DFT results

Nb2TaBa4LiO12 (I4/mmm), using the LiSr4TaNb2O12 cell parameters; MN15; theoretical energy band gap 5.86 eV
SnBaTeO6 (P312); DFT-HSE06; theoretical energy band gap 4.58 eV
cadmium titanate (CdTiO3) (R3c), using the MgTiO3 cell parameters; SCAN0; theoretical energy band gap 5.16 eV [experimental value: unstrained CdTiO3 (Pnma): band gap 2.8 eV (powder, diffuse reflectance)]
ZnCd2MgTe4 (R3m); HISS+SOC; theoretical energy band gap 1.79 eV